Simulation summary

Compound; Space group; Case; lab value; Functional; Remark; Result
hexagonal tungsten disilicide; P6_222; -; -; r2SCAN with HSE06 band edges; only lower bounds; "Fermi-level limit for hole doping measured upward from the top of the valence band -2.07 eV; EC − EF at the n-type dopability limit 0.39 eV"
α-quartz-type gallium arsenate; -; gallium antisite on the arsenic site; -; HSE06; -; "(-1/-2) CTL above the VBM 3.17 eV; (-1/-2) CTL below the CBM 2.24 eV"
rhombohedral CaNi3(CO3)4; R32; at T = 600 K; -; r2SCAN+U; -; "phonon frequency below which 50% of the heat is carried for a grain size of 100 nm 103 cm^-1; phonon frequency below which 90% of the heat is carried for a grain size of 100 nm 240 cm^-1"
trigonal Hf2N2S; P-3m1; under uniaxial strain of +0.75% in the [0001] direction; -; GLLB-SC; -; theoretical E_gap 2.0 eV
trigonal Rb2LiRhBr6; P-3m1; -; -; r2SCAN+rVV10; -; "phonon cutoff frequency 338 cm^-1; frequency of the uppermost LO branch as q → 0 338 cm^-1; average phonon frequency 121 cm^-1; equivalent Debye temperature for the first phonon frequency moment 232 K; maximum phonon gap width Δω_max 34 cm^-1; E_ZPE 22.5 meV atom⁻¹"
C6H12N2NiO6; P21; -; -; r2SCAN+U+rVV10; -; "energy above the ground-state hull 141 meV atom⁻¹; theoretical density 1.99 g/cm^3"
trigonal Sc3Sb2S; P-3m1; -; -; r²SCAN; -; "Drude plasma energy ħΩ_p 3.24 eV; √⟨v_F²⟩ 5.34 ×10⁵ m/s; product of electrical resistivity ρ and carrier mean free path λ 25.5 ×10⁻¹⁶ Ω m²; ħω_p,min 2.18 eV; plasma frequency along the direction where it is highest 3.65 eV; figure of merit ρλ along the optimal transport axis 20.2 ×10⁻¹⁶ Ω m²"
orthorhombic MgCoSi; Pnma; -; -; r²SCAN; -; "abs(CQ) for Co 20.8 MHz; highest-frequency Co NQR line 4.10 MHz; electric field gradient Vzz at Si 3.24 ×10²¹ V/m²; Si quadrupolar asymmetry parameter ηQ 0.06"
HfZrO4; Pc; Ga on Hf's site next to La on Zr's site, an ordered alloy; -; r²SCAN; -; pair binding energy for (Ga_Hf–La_Zr)^{-2} from Ga_Hf^{-1} + La_Zr^{-1} (energy released on pairing) 0.04 eV
hexagonal Ba3(BO3)P; P6_3/mmc; phosphorus antisite on the boron site, under the most favorable growth conditions for the defect; -; r2SCAN with HSE06 band edges; further charges may be stable; formation energy ΔEf with the Fermi level at the center of the bandgap 0.71 eV
tetragonal SrCu2GaSe4; I-42m; -; -; r²SCAN; -; "CIELAB lightness 55; a* coordinate in CIELAB color space 6; b* -9; C*ab 11"
FeNiRh2Pt; P21/m; -; -; r²SCAN; -; "orbital-resolved DOS at EF for Fe 3d (eV⁻¹ per Fe atom) 0.36; orbital-resolved DOS at EF for Ni 3d (eV⁻¹ per Ni atom) 0.64; orbital-resolved DOS at EF for Rh 4d (eV⁻¹ per Rh atom) 0.75; orbital-resolved DOS at EF for Pt 5d (eV⁻¹ per Pt atom) 0.54"
monoclinic Ag2ZrF7; C2/c; -; -; r²SCAN; -; "occupation n_4d per Ag atom 9.6; mean energy of the filled silver 4d states measured from the valence band edge -1.55 eV; occupation n_4d per Zr atom 1.5; mean energy of the filled zirconium 4d states measured from the valence band edge -4.69 eV; occupation n_2p per F atom 5.6; mean energy of the filled fluorine 2p states measured from the valence band edge -3.57 eV"
hexagonal niobium monosulfide (NbS); P-6m2; -; -; r²SCAN; -; room-temperature resistivity 18 uOhm cm
tetragonal TiNbMoAl; P4mm; -; -; MACE-MPA-0 (machine-learned potential); -; "single-crystal elastic constant C44 63.91 GPa; VRH Poisson's ratio 0.305; isotropic aggregate VP 6.104 km/s; polycrystalline transverse sound velocity 3.233 km/s; Debye temperature (elastic) 421.4 K"
tetragonal Sr2CrTaO6; I4/m; -; -; r2SCAN+U; -; largest sphere-integrated spin magnetisation 2.38 μB
hexagonal Au2SnSb; P-6m2; -; -; TPSS; doubtful; average Fermi velocity 8.252 10⁵ m/s
monoclinic C2H8AuBrN4S2; C2/c; -; -; r2SCAN + spin-orbit coupling; -; "valence-band spin splitting Δv 0.00 meV; valence-band spin-splitting coefficient α 0.00 eV Å; conduction-band spin splitting 0.00 meV; coefficient α of the linear-in-k spin splitting in the conduction band 0.00 eV Å"
orthorhombic NiPt6Al; Fmmm; -; -; r²SCAN; metallic, and in good metals electrons carry most of the heat; "B/G ratio 4.10; longitudinal elastic wave velocity (vl) 4.25 km/s; shear wave velocity 1.82 km/s; Debye sound velocity vD 2.06 km/s; TD 251 K; κph,min 0.74 W/(m·K)"
tetragonal niobium arsenide (NbAs); I4_1md; -; bulk modulus = 180 GPa (tetragonal, high-pressure XRD); r²SCAN; -; bulk modulus 172 GPa
hexagonal Mg3Zr4; P6_3/m; -; -; r²SCAN; -; "Drude plasma energy ħΩ_p 2.09 eV; √⟨v_F²⟩ 2.18 ×10⁵ m/s; product of electrical resistivity ρ and carrier mean free path λ 27.9 ×10⁻¹⁶ Ω m²; ħω_p,min 1.79 eV; plasma frequency along the direction where it is highest 2.60 eV; figure of merit ρλ along the optimal transport axis 17.1 ×10⁻¹⁶ Ω m²"
trigonal CsYBiH; P3m1; -; -; r2SCAN+D3(BJ)-ATM; -; "wavenumber of the lowest-lying optical phonon at the Brillouin zone centre (negative if imaginary) 45.79 cm^-1; mean electronic dielectric constant ε∞ 5.402; static refractive index n(0) averaged over directions 2.324; double refraction (ne − no) -0.388"
trigonal Mg4SnSiO8; P3m1; neutral lithium in an interstitial position, 42 atoms per supercell; -; r2SCAN+D3(BJ)-ATM; -; "theoretical maximum gap around the Fermi energy 3.619 eV; theoretical HOMO-LUMO gap 0.000 eV"
trigonal TlInGeCl6; P312; -; -; r2SCAN+rVV10; -; "mn* parallel to the (001) plane 1.4 mₑ; effective mass of electrons along the crystallographic c axis 0.97 mₑ"